Q: What does HSE06 hybrid DFT give for K2SnTe2 [Pnma]?
A: The calculated lowest direct bandgap is 1.61 eV.

Q: What does r2SCANh give for rhombohedral Li<sub>7</sub>Ge<sub>2</sub>O<sub>6</sub>F<sub>3</sub> [R-3, #148]?
A: The calculated lowest direct bandgap is 7.09 eV, the density ρ is 3.92 g cm⁻³ and the E<sub>hull</sub> (compound itself excluded from the hull) is 0 meV atom⁻¹.

Q: What does r2SCAN+rVV10 give for trigonal Rb<sub>2</sub>MnOsH<sub>6</sub> [P-3m1, #164]?
A: The calculated lowest direct bandgap is 1.65 eV.

Task: estimate the HSE06 hybrid DFT result for cubic cesium strontium iodide [Pm-3m, #221].
Answer: calculated lowest direct bandgap 4.86 eV

Task: estimate the HSEsol result for cubic Rb<sub>2</sub>CuSbBr<sub>6</sub> [Fm-3m, #225].
Answer: calculated lowest direct bandgap 2.38 eV and density ρ 4.45 g cm⁻³

Q: What does HSE06 hybrid DFT give for rhombohedral KSrF<sub>3</sub> [R3c, #161]?
A: The calculated lowest direct bandgap is 8.33 eV.

Task: estimate the r2SCAN meta-GGA result for K2Mg(CO3)2 [R-3m].
Answer: calculated lowest direct bandgap 4.90 eV

Q: What does r2SCAN+U give for Li4CuFe3O8 [R-3m]?
A: The calculated lowest direct bandgap is 1.51 eV.

Task: estimate the r2SCAN+rVV10 result for monoclinic Ac<sub>2</sub>NiPdO<sub>6</sub> [P2<sub>1</sub>/c, #14].
Answer: calculated lowest direct bandgap 1.23 eV

Q: What does HSE06 hybrid DFT give for cubic Cs<sub>3</sub>PtI [Pm-3m, #221]?
A: The calculated lowest direct bandgap is 0.87 eV.

Q: What does HSEsol give for triclinic MoBr<sub>2</sub>Cl<sub>4</sub> [P-1, #2]?
A: The calculated lowest direct bandgap is 1.25 eV, the density ρ is 3.45 g cm⁻³ and the E<sub>hull</sub> (compound itself excluded from the hull) is 63 meV atom⁻¹.

Q: What does HSE06 hybrid DFT give for rhombohedral ScAlCO [R-3m, #166]?
A: The calculated lowest direct bandgap is 2.45 eV and the density ρ is 3.59 g cm⁻³.

Q: What does r2SCAN meta-GGA give for monoclinic SrRhF<sub>7</sub> [P2<sub>1</sub>, #4]?
A: The calculated lowest direct bandgap is 0.34 eV.

Q: What does HSE06 hybrid DFT give for cubic aluminium arsenide?
A: The calculated lowest direct bandgap is 2.87 eV.
When AlAs (F-43m) is measured, the smallest direct gap is 3.14 eV (zincblende, 300 K, transmission).

Task: estimate the r2SCAN+rVV10 result for monoclinic Sr<sub>3</sub>As<sub>8</sub>P<sub>6</sub> [P2<sub>1</sub>/c, #14].
Answer: calculated lowest direct bandgap 1.57 eV

Q: What does r2SCAN meta-GGA give for orthorhombic Ca<sub>7</sub>GeN<sub>6</sub> [Pbcn, #60]?
A: The calculated lowest direct bandgap is 2.24 eV.

Task: estimate the HSE06 hybrid DFT result for CsCu3O2 [P-3m1].
Answer: calculated lowest direct bandgap 2.94 eV

Q: What does HSE06 hybrid DFT give for KTlCl2 [Fd-3m]?
A: The calculated lowest direct bandgap is 5.01 eV.

Task: estimate the HSE06 hybrid DFT result for CaSnF5 [P-1].
Answer: calculated lowest direct bandgap 5.11 eV

Task: estimate the HSE06 hybrid DFT result for orthorhombic Sr<sub>2</sub>RhH<sub>5</sub> [Pmn2<sub>1</sub>, #31].
Answer: calculated lowest direct bandgap 1.43 eV

Task: estimate the HSE06 hybrid DFT result for cotunnite-type tin dichloride [Pnma, #62].
Answer: calculated lowest direct bandgap 4.16 eV
As measured, it has a band gap of 3.9 eV (300 K, diffuse reflectance).

Q: What does r2SCAN+rVV10 give for monoclinic In<sub>2</sub>HSe<sub>3</sub>I [Cm, #8]?
A: The calculated lowest direct bandgap is 1.09 eV.

Q: What does HSE06 hybrid DFT give for tetragonal NaInTe<sub>2</sub> [I4/mcm, #140]?
A: The calculated lowest direct bandgap is 1.53 eV and the calculated band gap with SOC is 1.23 eV.

Q: What does HSE06 hybrid DFT give for CdZn2P2 [P-3m1]?
A: The calculated lowest direct bandgap is 1.62 eV.